Cr3N2H (space group R-3m); PBE; density: 6.65 g/cm³; energy above competing phases: 42 meV/atom; cohesive energy: 4.55 eV/atom; states at Fermi level: 0.72 per eV per atom
trigonal ScInAlN$_{3}$ (space group P3m1); PBEsol; shear modulus (Hill average): 127.4 GPa; Young's modulus (Hill average): 318.6 GPa; elastic constant C11: 406.8 GPa; elastic constant C12: 133.7 GPa; elastic constant C13: 99.19 GPa
tetragonal PbTiO3 (space group P4mm); LDA (remark: doubtful: it relaxed to a cell whose proportions differ from the given one's by over 8%); volume: 11.9 Å³/atom [experiment: volume 12.68 Å³/atom (298 K, diffraction)]
orthorhombic NaGaH$_{4}$ (sodium gallium hydride) (space group Cmcm); r2SCAN; density: 2.06 g/cm³; energy above competing phases: -17 meV/atom; cohesive energy: 2.37 eV/atom
cubic PtSbTe (space group P2$_{1}$3); r²SCAN+rVV10; formation energy: -0.43 eV/atom
L21 Co$_{2}$FeSi; r2SCAN; mean linear thermal expansion at 300 K in the full quasi-harmonic approximation by r2SCAN: 8.4 10⁻⁶/K; share of the positive part of the expansion at 300 K that modes with a negative Grüneisen parameter cancel, by r2SCAN: 0.0 %
tetragonal Cs$_{5}$GdO$_{4}$ (space group I$\bar{4}$); PBE; largest atomic moment: 6.74 μB; magnetisation: 0.23 T; lead of parallel spins over the best other order: 0.0 meV per magnetic atom
rhombohedral Li$_{2}$BrCl$_{3}$ (space group R$\bar{3}$m); r2SCAN; density: 2.59 g/cm³; energy above competing phases: 31 meV/atom; cohesive energy: 2.77 eV/atom
cubic Li$_{3}$Ge (space group Fm$\bar{3}$m); r²SCAN, from the optical spectrum; plasma energy of the free electrons: 5.97 eV
rhombohedral antimony (space group R$\bar{3}$m), under biaxial strain of +1% in the (0001) plane; PBE; lowest optical phonon at the zone centre (negative if imaginary): 98.60 cm⁻¹
Sc8Pt3B6 (space group Cmmm); r2SCAN; magnetic moment: 0.00 μB/atom
orthorhombic BaAl$_{4}$O$_{7}$ (space group Pnma); r²SCAN+rVV10; magnetic moment: 0.00 μB/atom
orthorhombic SnTe (tin telluride) (space group Cmc2$_{1}$); r²SCAN+rVV10; magnetic moment: 0.00 μB/atom
In4P3N (space group P-43m); PBEsol; density: 5.205 g/cm³; mean distance to the nearest neighbour: 2.346 Å; lattice constant a: 5.653 Å; mean distance from P to its 4 nearest neighbours: 2.525 Å; mean distance from N to its 4 nearest neighbours: 2.239 Å
monoclinic Cu$_{2}$PdF$_{6}$ (space group P2$_{1}$/c); r2SCAN; density: 5.25 g/cm³; energy above competing phases: 22 meV/atom; cohesive energy: 3.58 eV/atom
trigonal TiNbSi (space group P3m1); r2SCAN (remark: without LO-TO splitting); highest zone-center phonon: 409 cm-1